Crystal & Space group & Case & Functional & Remark & Result & experimental value \\
\hline
F$_5$N$_2$Sb & Immm, orthorhombic & n-type conduction & HSE06 with spin–orbit coupling & - & Seebeck coefficient α for a doping density of 1e+18/cm³ at 600 K -626 uV/K; Seebeck coefficient α for a doping density of 1e+19/cm³ at 600 K -428 uV/K; Seebeck coefficient α for a doping density of 1e+20/cm³ at 600 K -237 uV/K; Seebeck coefficient α for a doping density of 1e+21/cm³ at 600 K -88 uV/K & - \\
silica (SiO$_2$) & I$\bar{4}$3m, cubic & - & r2SCAN meta-GGA & without LO-TO splitting & highest-frequency Γ mode without LO–TO splitting 1209 cm⁻¹ & SiO2 (rutile (stishovite), P42/mnm): highest zone-centre phonon 967 cm⁻¹ (Raman scattering) \\
BaLaAgO3 & P21/m & holes & HSE06 with spin–orbit coupling & - & (S²σ/τ)_max at room temperature 23 ×10¹⁰ W/(m K² s); (S²σ/τ)_max at T = 600 K 28 ×10¹⁰ W/(m K² s); (S²σ/τ)_max at T = 900 K 32 ×10¹⁰ W/(m K² s) & - \\
Au$_6$NbS$_8$Ta & P$\bar{4}$m2, tetragonal & - & PET-MAD-S 1.6 (machine-learned potential) & - & enthalpy of formation -0.41 eV/atom & - \\
silver tungsten sulfide (Ag$_2$WS$_4$) & P$\bar{4}$2m, tetragonal & - & r2SCAN+rVV10 & - & main component V$_{zz}$ of the EFG tensor at Ag -5.29 ×10²¹ V/m²; asymmetry parameter of the electric field gradient at Ag 0.14; main component V$_{zz}$ of the EFG tensor at W -10.7 ×10²¹ V/m²; asymmetry parameter of the electric field gradient at W 0.00; main component V$_{zz}$ of the EFG tensor at S -3.53 ×10²¹ V/m²; asymmetry parameter of the electric field gradient at S 0.72 & - \\
CsAg2TaTe4 & Ama2, #40 & - & r2SCAN meta-GGA & - & net spin moment 0.00 Bohr magnetons per atom & - \\
Al$_3$CrRu & I4mm, tetragonal & - & r2SCAN meta-GGA & - & net spin moment 0.00 Bohr magnetons per atom & - \\
lead metastannate (PbSnO$_3$) & C2/m, monoclinic & at a pressure of 6 GPa & HSE06 hybrid DFT & doubtful: it includes the strain energy of another functional's geometry & relative enthalpy ΔH vs. the Fd$\bar{3}$m polymorph -105.6 meV per atom & - \\